Calculated properties

With r2SCAN+rVV10, we obtain for monoclinic Ba2VSe4 in P2_1/m, No. 11 (at a temperature of 600 K) a κph of 0.55 W m⁻¹ K⁻¹, a κL (isotopically pure) of 0.55 W m⁻¹ K⁻¹, a lattice contribution to the thermal conductivity with 100 nm grains of 0.51 W m⁻¹ K⁻¹, a lattice thermal diffusivity αL of 0.41 mm²/s, a CV/V of 1.36 MJ/(m³ K) and an anharmonic linewidth/frequency (heat-capacity-weighted, %) of 5.6. With DFT-LDA, we obtain for monoclinic CoNiGeSi in Pm, No. 6 ((001) in-plane biaxial strain of +1%, no out-of-plane cell relaxation) a DOS near EF (about ±0.2 eV) of 0.361 states/eV per atom. Calculations on monoclinic ordered In0.5Ga0.5Se0.5S0.5 in Pm, No. 6 with DFT (PBEsol) (remark: doubtful) yield a static dielectric constant of 16.9. Calculations on Ta3Ga in Cmcm with PET-OMAD-S (machine-learned potential) yield an incompressibility of 179 GPa. Calculations on trigonal CoAlOsO6 in P-31c, No. 163 with r2SCAN+U yield a Co 3d PDOS at EF (states/eV/Co atom) of 0.042, an Al 3p PDOS at EF (states/eV/Al atom) of 0.004, an Os 5d PDOS at EF (states/eV/Os atom) of 0.21 and an O 2p PDOS at EF (states/eV/O atom) of 0.040. With r2SCAN, with a whole hole, we obtain for CoRh2O4 in Pnma a full-core-hole (FCH) O 1s photoabsorption cross section at the lowest-energy peak of 1.209 Mb, an O K-edge first-peak energy with a full core hole of 531.4 eV, a position of the first maximum in the first derivative of the full-core-hole O K-edge XAS spectrum of 530.3 eV and an energy of the strongest O K-edge peak (full core hole) of 531.4 eV. With r2SCAN+rVV10, we obtain for tetragonal NbAs(001) on a hexagonal TaSi2(10-10) substrate, coincidence cell 2 a minimum interfacial distance of 2.49 Å. Calculations on Rb3SbF6 in R3 (+2% biaxial strain in the (0001) plane) with HSE06 hybrid DFT yield a cell parameter a of 7.005 Å, a c lattice constant of 15.48 Å, a density ρ of 3.728 g/cc, a mean nearest-neighbor separation of 2.362 Å, a shortest F–neighbor distance in the first coordination shell of 2.053 Å and a largest F–ligand distance in the first coordination shell of 2.338 Å. With r2SCAN+rVV10, we obtain for orthorhombic LiBiUS4 in Imma, No. 74 an E_above_hull of 27 meV atom⁻¹, a cohesive energy (E_coh) of 4.45 eV per atom, a density ρ of 5.35 g/cc and a formation energy with SOC of -1.188 eV per atom. Calculations on K2MoF5 in C2/c with derived from the RPA on the spins' coupling (on r2SCAN+U's orbitals) yield a RPA stabilisation of the most favourable antiparallel state with respect to the ferromagnet of 6.1 meV per magnetic atom. Calculations on monoclinic ordered Cd0.25Hg0.25Zn0.5Te in Cm, No. 8 with Stillinger-Weber (force field) yield an atomic volume of 31.0 Å3/atom. With r2SCAN+rVV10 with HSE06 band edges, we obtain for a cubic ScPt(110)/cation-ordered rock-salt Li3NbO4(110) stack (remark: this method failed a lab check: a barrier's change between two metals on one substrate) an n-type Schottky barrier of 1.27 eV and a p-type Schottky barrier of 4.22 eV. With r2SCAN shifted to the HSE06 gap+SOC, we obtain for monoclinic Pb3Te2I2 in C2/m, No. 12 a long-wavelength refractive index of 3.72, a high-frequency dielectric constant ε∞ of 13.9, a n(589 nm) of 4.44, a long-wavelength birefringence of 0.843, a 589 nm birefringence of 0.480 and a lowest photon energy with direct absorption coefficient α_dir ≥ 1 μm⁻¹ of 0.86 eV. Calculations on hexagonal potassium chromite in P6_3/mmc, No. 194 with r2SCAN meta-GGA (remark: not the ground state) yield an atomic volume of 12.0 Å3/atom. In experiments on KCrO2 (R-3m), the volume is 11.97 Å³/atom (diffraction). Calculations on tetragonal AgMg2GaSe4 in I-42m, No. 121 with r2SCAN meta-GGA yield a G_VRH of 17.59 GPa, an aggregate Young's modulus Y (VRH) of 47.54 GPa, a single-crystal elastic constant C11 of 69.45 GPa, a single-crystal elastic constant C12 of 46.97 GPa and a single-crystal elastic constant C13 of 46.18 GPa. With r2SCAN+U, we obtain for monoclinic NiB2S4O16 in C2/c, No. 15 a pressure coefficient of the band gap dE_g/dP of 80.5 meV/GPa, a calculated hydrostatic deformation potential of the gap (dE_g/dlnV) of -2.85 eV, a calculated volume deformation potential of the minimum direct band gap of -3.37 eV, a relative change in magnetic moment per unit volumetric strain, (dM/M)/(dV/V) of -0.03 and an incompressibility K of 35.4 GPa. Calculations on tetragonal magnesium indium selenide in I-42m, No. 121 (under biaxial strain of +1.6% in the (110) plane) with HSE06 hybrid DFT (remark: without LO-TO splitting) yield a highest phonon wavenumber at q = 0 (without LO–TO splitting) of 271 1/cm. Calculations on a 2D form of ordered Hf0.25Zr0.25Ti0.5Se2 (uniaxially strained in-plane by +1%, normal to a shortest lattice vector, remaining dimensions unchanged) with PET-OMAD-S (machine-learned potential) yield a total energy per atom referenced to zero strain of 0.751 meV atom⁻¹ and a σ2D (uniaxial, tensile positive) of 0.611 N/m. With r2SCAN meta-GGA, we obtain for orthorhombic thallium pentaphosphide in Pmc2_1, No. 26 a stiffness coefficient c11 of 137 GPa, a stiffness coefficient c12 of 5.7 GPa, a stiffness coefficient c13 of 4.9 GPa, a stiffness coefficient c22 of 25.7 GPa, a stiffness coefficient c23 of 9.5 GPa and a stiffness coefficient c33 of 48.2 GPa. Calculations on YP5O14 in C2/c with r2SCAN meta-GGA yield an electron m* at 2° relative to the c axis of 0.62 m₀ and an effective electron mass m*e (⊥ to that direction) of 0.54 m₀. Calculations on Li6CrI8 in I4/mmm with r2SCAN+U+rVV10 yield a calculated VBM–CBM gap of 0.72 eV. With HSE06 hybrid DFT, we obtain for orthorhombic Ba2ZnAs2 in Ibam, No. 72 a calculated Eg (direct) of 1.33 eV. With DFT (PBEsol), we obtain for hexagonal MgPdO3 in P6_322, No. 182 a min. optical phonon freq. at Γ (imag. as negative) of 161.4 1/cm, an orientationally averaged electronic relative permittivity εr,∞ of 6.359 and an orientationally averaged refractive index in the long-wavelength limit of 2.522. With r2SCAN meta-GGA, we obtain for CaNi2Al9 in I41/amd a per-atom electron population of the occupied Ni(3d) states of 8.9, a normalized first moment of the occupied Ni 3d projected density of states about EF of -2.76 eV, a per-atom electron population of the occupied Al(3p) states of 2.3 and a normalized first moment of the occupied Al 3p projected density of states about EF of -4.32 eV. Calculations on monoclinic Li5Si2As4 in C2/m, No. 12 with r2SCAN meta-GGA yield a density of states at the Fermi energy of 0.066 per eV per atom. Calculations on rhombohedral Ca2Pd3Sb in R-3m, No. 166 with r2SCAN+D3(BJ) yield an atomic volume of 19.8 Å3/atom. Calculations on Mo6IrRh in Pm-3 with MACE-MPA-0 (machine-learned potential) yield an atomic volume of 15.3 Å3/atom. With r2SCAN+rVV10, we obtain for triclinic NaSmCl4 in P-1, No. 2 (remark: 4f levels left out) an E_above_hull of 24 meV atom⁻¹ and a density ρ of 3.46 g/cc. Calculations on rhombohedral ScZr2Rh4Zn in R-3m, No. 166 with DFT (PBEsol) yield a formation energy per atom of -0.82 eV per atom. Calculations on the tetragonal ordered Na0.25Li0.75NH2(112) surface in I-4, No. 82 (terminated by LiH over LiH and NH2, from the bulk band edges) with r2SCAN meta-GGA yield a valence band maximum below the vacuum level of 4.52 eV. Calculations on the monoclinic Sr2RhCd(20-1) surface in P2_1/m, No. 11 with r2SCAN meta-GGA yield a work function of 2.73 eV. With r2SCAN meta-GGA, we obtain for Cl substituting for Te paired with Cl substituting for Te in cubic zinc telluride in F-43m, No. 216 (remark: the host may rearrange around Cl_Te–Cl_Te(0)) a metastable (0/+1) thermodynamic transition level above the valence band edge of 0.63 eV.